compound	space group	experiment	method	result
Mg4ZnGa	R-3m, No. 166	-	r²SCAN	g(E_F) 0.43 per eV per atom
C15 GdAl2	-	bulk modulus 75.3 GPa	vdW-DF3-opt2	incompressibility 78 GPa
BaAuO2	C2/m, No. 12	-	r2SCAN+SOC	band gap E_g including spin-orbit coupling (r2SCAN) 1.60 eV
Ti2MoIr	Fm-3m, No. 225	-	r²SCAN	reflectance dip wavelength 460 nm; reflectance at the dip 57 %